## Na2ZrSn3Se6 (space group C2/m, No. 12)
r²SCAN+rVV10 results
⟨V_Bader⟩(Na): 9.5 Å³
⟨V_Bader⟩(Zr): 14.1 Å³
⟨V_Bader⟩(Sn): 23.7 Å³
⟨V_Bader⟩(Se): 33.8 Å³

## Ag2(NO3)Cl (space group Pnma, No. 62)
r²SCAN+rVV10 results
volume: 14 Å^3/atom
measured: volume = 15.18 Å³/atom (diffraction)

## FePdSi (space group Pnma, No. 62), double counting: fixed, bands: pbesol, kelvin: 600
PBEsol+DMFT at 600 K with a fixed double counting, paramagnetic results
paramagnetic DMFT band gap: 0.0 eV
correlation-induced mass enhancement calculated with DMFT: 3.25
DMFT electronic specific heat coefficient per formula unit: 35.4 mJ/(mol K²)
largest screened local moment along one axis from paramagnetic DMFT: 1.28 μ_B
largest instantaneous local magnetic moment along one axis from DMFT: 2.04 μ_B

## V3MoAl2C2 (space group P3m1, No. 156)
PBEsol+DMFT results
largest paramagnetic-state d-shell local moment at long times: 0.153 μ_B
largest instantaneous d-shell moment m_inst: 1.797 μ_B
quasiparticle mass enhancement: 1.190